Simulation summary

formula, symmetry, theory, remark, result, experiment
Sn(SO4)2·2H2O, P2_1/c, r2SCAN and r2SCAN+rVV10, -, electronic permittivity 2.61; ionic permittivity 3.57; refractive index 1.62; birefringence 0.047; reflectance below the gap 0.056; electronic polarisability 14.9 Å³ per formula unit, -
Ba2Ga6O11, Pnnm, r2SCAN, -, electronic permittivity 3.47; ionic permittivity 8.92; refractive index 1.86; birefringence 0.008; reflectance below the gap 0.091; electronic polarisability 27.8 Å³ per formula unit, -
Pb2AuI7, P-1, r2SCAN and r2SCAN+rVV10, -, electronic permittivity 7.84; ionic permittivity 14.2; refractive index 2.80; birefringence 0.996; reflectance below the gap 0.224; electronic polarisability 63.7 Å³ per formula unit, -
NaZr2VF11, C2/m, r2SCAN+U and HSE06, has imaginary modes, electronic permittivity 2.20; refractive index 1.48; birefringence 0.013; reflectance below the gap 0.038; electronic polarisability 14.9 Å³ per formula unit; highest polar longitudinal frequency 677 cm-1, -
Zn2GeSe4, I-42m, r2SCAN, -, electronic permittivity 6.70; ionic permittivity 2.81; refractive index 2.59; birefringence 0.067; reflectance below the gap 0.196; electronic polarisability 26.8 Å³ per formula unit, -
calcium manganite (CaMnO3), Pnma, HSE06, -, electronic permittivity 6.94; refractive index 2.63; birefringence 0.026; reflectance below the gap 0.202; electronic polarisability 8.17 Å³ per formula unit, -
strontium lanthanum gallate (SrLaGaO4), I4mm, HSE06, -, electronic permittivity 4.00; refractive index 2.00; birefringence 0.036; reflectance below the gap 0.111; electronic polarisability 11.1 Å³ per formula unit, "SrLaGaO4 (tetragonal, I4/mmm): electronic permittivity = 4.54 (along a, infrared reflectance); SrLaGaO4 (alloy, I4/mmm): refractive index = 2.053 (along c, ellipsometry at 488 nm)"
In2F3, C2/m, HSE06, -, electronic permittivity 4.04; refractive index 2.01; birefringence 0.187; reflectance below the gap 0.112; electronic polarisability 10.8 Å³ per formula unit, -
Li2NiO3, C2/m, r2SCAN+U, -, electronic permittivity 6.59; ionic permittivity 9.21; refractive index 2.57; birefringence 0.611; reflectance below the gap 0.193; electronic polarisability 7.34 Å³ per formula unit, -
Pb2CdUO6, P2_1/c, r2SCAN, -, electronic permittivity 5.64; ionic permittivity 34.3; refractive index 2.37; birefringence 0.088; reflectance below the gap 0.166; electronic polarisability 22.3 Å³ per formula unit, -
AgGeF5, C2/c, r2SCAN, -, electronic permittivity 2.19; ionic permittivity 3.59; refractive index 1.48; birefringence 0.036; reflectance below the gap 0.038; electronic polarisability 7.06 Å³ per formula unit, -
YScV2O8, I-4m2, r2SCAN, -, electronic permittivity 4.31; ionic permittivity 11.8; refractive index 2.08; birefringence 0.202; reflectance below the gap 0.122; electronic polarisability 18.8 Å³ per formula unit, -
beta-AgI, P63mc, HSE06, -, electronic permittivity 4.38; refractive index 2.09; birefringence 0.015; reflectance below the gap 0.125; electronic polarisability 8.76 Å³ per formula unit, "electronic permittivity = 4.2 (β (wurtzite)), refractive index = 2.21 (iodargyrite, at 589 nm), size of the birefringence = 0.01 (iodyrite, single crystal, at 589 nm)"
monoclinic lanthanum oxyorthosilicate, -, r2SCAN, -, electronic permittivity 3.63; ionic permittivity 11.0; refractive index 1.91; birefringence 0.040; reflectance below the gap 0.097; electronic polarisability 13.1 Å³ per formula unit, "refractive index = 1.855 (at 589 nm, middle principal value)"
MgV2O2F6, P1, r2SCAN+U and HSE06, -, electronic permittivity 2.65; ionic permittivity 3.62; refractive index 1.63; birefringence 0.282; reflectance below the gap 0.057; electronic polarisability 12.7 Å³ per formula unit, -
TlYSe2, R-3m, r2SCAN and r2SCAN+rVV10, -, electronic permittivity 7.36; ionic permittivity 12.9; refractive index 2.71; birefringence 0.134; reflectance below the gap 0.213; electronic polarisability 18.5 Å³ per formula unit, -